Formula, Symmetry, Case, lab value, Method, Remark, Result
Ce2BeSi3, P-6m2, -, -, GGA-PBE, -, volume 19.2 Å³/atom
KNaSO4, P3m1, -, -, r²SCAN, -, formation energy -2.00 eV/atom
LaNi5As3, Cmcm, -, -, r²SCAN, -, formation energy -0.63 eV/atom
AlMo2N, "P6_3/mmc, hexagonal", -, -, PET-OMAD-S (machine-learned potential), -, volume 12.6 Å³/atom
AuGeLi, "P6_3/mmc, hexagonal", -, -, r²SCAN, -, lowest optical phonon at the zone centre (negative if imaginary) -32.61 cm⁻¹
"ZnTe, doped with 10^18.62 cm⁻³ As and 10^18.5 cm⁻³ Al, grown at 1000 °C with anion share 0.66", -, -, -, r²SCAN, "in holes, at the solubility limit", log10 of the doping limit per cm³ 20.04
TlGa2AsSe6, P1, -, -, HSE, -, theoretical band gap 1.91 eV
B2F7Na, "P1, triclinic", -, -, r²SCAN+rVV10, -, volume 11.8 Å³/atom
PbGeSe2Te, -, "sheet, two layers, parallel, Se over Pb", -, DFT-LDA, -, density of states within about 0.2 eV of the Fermi level 0.677 states/eV per atom
CuIrMoW, "Pmm2, orthorhombic", -, -, GGA-PBE, -, volume 14.6 Å³/atom
Na2S3Th, "C2/m, monoclinic", -, -, the Bethe-Salpeter equation (on r²SCAN's bands), -, binding energy of the lowest singlet exciton by the Bethe-Salpeter equation 0.576 eV; height of the first bright exciton above the lowest singlet 0.000 meV; total oscillator strength of the first bright exciton 0.40 per nm³; best-polarised oscillator strength of the first bright exciton 1.2 per nm³; height of the lowest singlet exciton above the lowest triplet 244.0 meV
Co8Ge3Mn5, "Pm-3m, cubic", -, -, r²SCAN, -, volume 11.5 Å³/atom
skutterudite Os4P12Y, -, -, -, "a learned potential, quasi-harmonic to first order, on a structure that the potential relaxed and DFT didn't", -, mean linear thermal expansion at 300 K by a learned potential 6.1 10⁻⁶/K; mean linear thermal expansion from 300 to 1000 K by a learned potential 6.9 10⁻⁶/K; mean Grüneisen parameter at 300 K by a learned potential 1.54; thermal pressure coefficient at 300 K by a learned potential 3.49 MPa/K; thermal expansion along a at 300 K by a learned potential 6.1 10⁻⁶/K; thermal expansion along b at 300 K by a learned potential 6.1 10⁻⁶/K
CaCdTlY, "F-43m, cubic", -, -, r²SCAN, -, resistivity at 300 K of a square wire 8 nm wide in r2SCAN 34.9 μΩ cm
scheelite-type LuO4V, "I4_1/a, tetragonal", -, "LuO4V (zircon type, I41/amd): density 6.23 g/cm³", r²SCAN+U, -, density 7.09 g/cm³; energy above competing phases 19 meV/atom
RbPd2HgTl, I-4m2, -, -, r²SCAN, -, volume 25.7 Å³/atom
ilmenite-type NiMnO3, R-3, -, "saturation moment per atom 0.088 μB (298 K, room temperature, not ground state)", r²SCAN+U, -, net magnetic moment 0.20 μB/atom
F6Rb3Tl, "P2_1/c, monoclinic", -, -, r²SCAN, -, formation energy -2.65 eV/atom
SbBrF2, Ama2, -, -, r²SCAN+rVV10, -, density 4.64 g/cm³; energy above competing phases 38 meV/atom; cohesive energy 3.37 eV/atom
F6MoNa2, "P-31m, trigonal", -, -, r²SCAN+U, -, density 3.52 g/cm³; energy above competing phases 11 meV/atom
Cl4GeI, "P-1, triclinic", -, -, optB86b-vdW, -, density 2.95 g/cm³
NaMoS2, F-43m, -, -, r²SCAN, -, formation energy -0.98 eV/atom
NaCl-type CsH, -, -, volume 32.40 Å³/atom (diffraction), PET-OMAD-S (machine-learned potential), -, volume 30.6 Å³/atom
Ca2N2Sr, "P-3m1, trigonal", -, -, r²SCAN, -, density 3.51 g/cm³; energy above competing phases 38 meV/atom